DFT results

## Y6Pd2Al [Immm]
GGA-PBE results
V/N: 26.5 A^3/atom

## NdPdTl [P-62m]
r2SCAN meta-GGA results
V/N: 23.6 A^3/atom
measured: volume 22.92 Å³/atom (diffraction)

## In-containing Si(001) at −1% strain in equilibrium with a reservoir of Cl at Δμ = −0.56 eV
r2SCAN meta-GGA results
surface free energy γ_s: 0.990 J/m²
chemical potential for surface clearing: -0.983 eV
distance in μ from phase coexistence: 0.42 eV

## AcSi2P2N7 [Pmn21]
r2SCAN meta-GGA results
rigidity modulus: 100 GPa
elastic modulus (E): 240 GPa